Computed values

ordered Hf0.5Zr0.5O2(010) surface in #65, terminated by O over HfZrO2, from the bulk band edges
functional: DFT (r2SCAN)
E_vac − E_CBM: 3.54 eV

Ba2AsAt in #166
functional: r2SCAN+rVV10 shifted to the HSE06 gap
calculated energy difference ΔE (absorption onset minus band gap): 0.02 eV
lowest photon energy with direct absorption coefficient α_dir ≥ 10 μm⁻¹: 2.52 eV
optical absorption coefficient for vertical transitions at a wavelength of 589 nm: 5.3 per μm
maximum theoretical PV efficiency for a 0.5-micrometer-thick absorber (direct absorption only): 24.7 %

CsSnAs in #12
functional: r2SCAN+rVV10
electron density-of-states effective mass: 0.24 m0
effective density of states in the conduction band at room temperature: 2.9e+18 cm⁻³
splitting between the lowest and second-lowest conduction bands: 0.99 eV
hole eff. mass: 0.064 m0
hole DOS effective mass: 0.18 m0
effective density of states in the valence band at room temperature: 1.8e+18 cm⁻³

C4H5N3 in #15
functional: r2SCAN+rVV10
average volume per atom: 8.8 Å3/atom
lab value: volume 9.58 Å³/atom (298 K, diffraction)

orthorhombic AlGaN2(010) [wurtzite (10-10)] covered by rhombohedral copper indium oxide (01-12)
functional: r2SCAN+rVV10 with HSE06 band edges
valence band offset (CuInO2 relative to AlGaN2): 1.20 eV
conduction band offset (CuInO2 relative to AlGaN2): -1.50 eV

Mn2FeGe in #123
functional: DFT (r2SCAN)
closest Mn–Fe contact distance: 2.62 Å
closest Mn–Ge contact distance: 2.62 Å

Cu5O5N in #2
functional: r2SCAN+U+rVV10
calculated energy gap: 0.41 eV

BaCu3Rh4O12 in #204
functional: r2SCAN+U
calculated energy gap: 0.00 eV

Hf2ZrCo4As4 in #6
functional: DFT (r2SCAN)
DOS at the Fermi level (SOC included): 0.34 per eV per atom

VWPd6 in #187
functional: DFT (r2SCAN)
reflectivity for light of wavelength 450 nm: 65 %
reflectivity for light of wavelength 550 nm: 63 %
reflectivity for light of wavelength 633 nm: 62 %
reflectivity for light of wavelength 650 nm: 63 %

ordered Mg1.5Zn0.5Pd3 in #11
functional: DFT (r2SCAN)
Pd 4d partial density of states at the Fermi level per eV per Pd atom: 0.19
Zn 3d partial density of states at the Fermi level per eV per Zn atom: 0.006

S-terminated Ti2SC(0001) covered by vanadium(110)
functional: r2SCAN+rVV10
ideal work of separation: 3.77 J/m²
Wad (capped at 2γ_metal): 3.77 J/m²
wetting angle: 73.1 deg
metal–substrate distance: 1.75 Å